PrRe4Si2 in Cmmm, orthorhombic (wavelength: 633, thickness: 10) was studied in PBEsol, from the optical spectrum, where its Drude plasma frequency equals 3.86 eV.
BaIn2Se4 in I422, tetragonal was studied in r2SCAN+rVV10, where its elastic constant C11 equals 48.6 GPa, its elastic constant C12 equals 16.5 GPa, its elastic constant C13 equals 17.1 GPa, its elastic constant C33 equals 82.6 GPa, its elastic constant C44 equals 17.3 GPa and its elastic constant C66 equals 14.5 GPa.
Within r2SCAN, BaLaPd2O4 (103) in P4/mmm, tetragonal is found to have an E_surf of 0.92 J m⁻².
Within r2SCAN, NbMnCo in Imma, orthorhombic is found to have an imaginary part of the dielectric constant due to interband transitions at 3 eV of 23 and an imaginary part of the dielectric constant due to interband transitions at 5 eV of 10.
Within r2SCAN, Al2SSe2 in Imm2, orthorhombic (in the Ga2SSe2 lattice) is found to have an average of the 4 shortest interatomic distances from the Al site of 2.367 angstrom.
Ta3Mo(PO4)6 in R3, rhombohedral was studied in HSE06, where its calculated direct band gap equals 2.51 eV.
Within PBEsol, BaSrAg in I4mm is found to have a basal-plane ρλ of 16.43 10⁻¹⁶ Ω m², an out-of-plane (c-axis) ρλ product of 19.46 10⁻¹⁶ Ω m², a Poisson's ratio νH in the Hill approximation of 0.262, a vL (polycrystal) of 2.619 km s⁻¹, a speed of sound (shear waves, polycrystal) of 1.487 km s⁻¹ and a θD^el of 146.6 K.
Within r2SCAN, Ba8In2Ga in C2/m is found to have a calculated band gap Eg of 0.00 eV.
Within r2SCAN+rVV10, CeCmBr6 in Amm2, orthorhombic is found to have a density-of-states mass of conduction electrons of 25 m_e, a NC (300 K) of 3.1e+21 per cm³, an energy separation to the next conduction band of the same spin of 0.03 eV, a hole DOS mass mdh of 21 m_e, a NV (300 K) of 2.4e+21 per cm³ and an energy offset ΔE to the next same-spin valence band of 1.22 eV.
Within r2SCAN with spin–orbit coupling, electron carriers in BaTiV2O8 in P-3m1, trigonal is found to have a S (300 K, doping 1e+18 cm⁻³) of -596 uV/K, a S (300 K, doping 1e+19 cm⁻³) of -399 uV/K, a S (300 K, doping 1e+20 cm⁻³) of -214 uV/K and a S (300 K, doping 1e+21 cm⁻³) of -75 uV/K.
Within r2SCAN and r2SCAN+rVV10, α-ZrMo2O8 (remark: has imaginary modes) is found to have a static relative permittivity of 12.5.
The point defect H_i in CaSnF6 in R-3, rhombohedral (growth conditions most conducive to defect formation) was studied in r2SCAN with HSE06 band edges, where its ΔHf (EF = E_VBM + Eg/2) equals 0.35 eV.
Within r2SCAN+U, CuFeAlO4 in P4122 is found to have a shortest Al–O distance of 1.90 angstrom, a shortest Cu–O distance of 1.95 angstrom and a shortest Fe–O distance of 2.01 angstrom.
ordered Ba0.25Sr0.5Ca0.25S in P2/m, monoclinic was studied in r2SCAN+rVV10, where its B/G ratio equals 1.58, its compressional wave velocity equals 5.22 km s⁻¹, its transverse acoustic velocity equals 3.06 km s⁻¹, its average sound velocity equals 3.39 km s⁻¹, its θD equals 334 K and its minimum lattice thermal conductivity equals 0.69 W/m·K.
In5Al2As4Sb3 in R3m, rhombohedral was studied in PBEsol, where its enthalpy of formation equals -0.15 eV/atom.
Within MACE-MPA-0 (machine-learned potential), RuAl2 in Fddd, orthorhombic (+1% equibiaxial strain in (100), other strain components zero) is found to have a softest optical mode frequency at q = 0 (negative if unstable) of 119.0 1/cm.
Na3Ba3BiAs2 in P-62m, hexagonal was studied in r2SCAN+rVV10, where its bulk modulus B0 equals 32 GPa.
Within r2SCAN+rVV10 shifted to the HSE06 gap, AuBrF2 in C2/m, monoclinic is found to have a calculated offset of the absorption onset above the band gap of 0.18 eV, a lowest photon energy with direct absorption coefficient α_dir ≥ 10 μm⁻¹ of 3.37 eV, a 589 nm absorption coefficient due to k-conserving transitions of 0.00 per μm and a η_max of an ideal 0.5 μm thick solar cell (direct transitions only) of 6.4 %.
Within r2SCAN, MnRuPtZn in F-43m, cubic is found to have a 3d orbital population per Zn atom (occupied states) of 10 and a centre of gravity of the occupied Zn 3d states with respect to the Fermi energy of -7.10 eV.
MgPtAu2O4 in P2/m was studied in r2SCAN with spin–orbit coupling (remark: The undoped crystal's own electrons and holes change the coefficient by 10 μV/K or more up to 10¹⁹ per cm³ at 300 K, up to 10¹⁹ at 600 K and up to 10²⁰ at 900 K, and the second set's often at heavier doping and lower temperature too. Those values hang on the gap, and on giving electrons and holes the same relaxation time. r2SCAN usually makes a gap too narrow. HSE06 gives these bands a gap of 0.75 eV), where its σ/τ at zero doping and T = 300 K equals 0.27 ×10¹⁸ per Ω m s, its σ/τ at zero doping and T = 600 K equals 1.9 ×10¹⁸ per Ω m s and its σ/τ at zero doping and T = 900 K equals 4.7 ×10¹⁸ per Ω m s.
Within r2SCAN, LuCrPoO6 in P-31c, trigonal is found to have a CBM effective mass of 3.50 m_e.
In the lab, Co (Fm-3m) shows a volume of 11.13 Å³/atom (diffraction). epsilon-Co in P4132, cubic was studied in EAM (force field), where its atomic volume equals 11.5 Å³/atom.
Within r2SCAN with spin–orbit coupling, electrons in AgPSe3 in C2/m (remark: The undoped crystal's own electrons and holes change the coefficient by 10 μV/K or more up to 10¹⁹ per cm³ at 900 K, and the second set's often at heavier doping and lower temperature too. Those values hang on the gap, and on giving electrons and holes the same relaxation time. r2SCAN usually makes a gap too narrow. HSE06 gives these bands a gap of 1.53 eV) is found to have a S (600 K, doping 1e+18 cm⁻³) of -686 uV/K, a S (600 K, doping 1e+19 cm⁻³) of -489 uV/K, a S (600 K, doping 1e+20 cm⁻³) of -297 uV/K and a S (600 K, doping 1e+21 cm⁻³) of -126 uV/K.
Within r2SCAN+rVV10, CsBiMnSe3 in Cmcm, orthorhombic is found to have a ΔE_hull of 28 meV/atom, an atomization energy per atom of 3.41 eV/atom, a D_calc of 5.60 g/cm3 and a formation enthalpy with spin-orbit coupling of -0.879 eV/atom.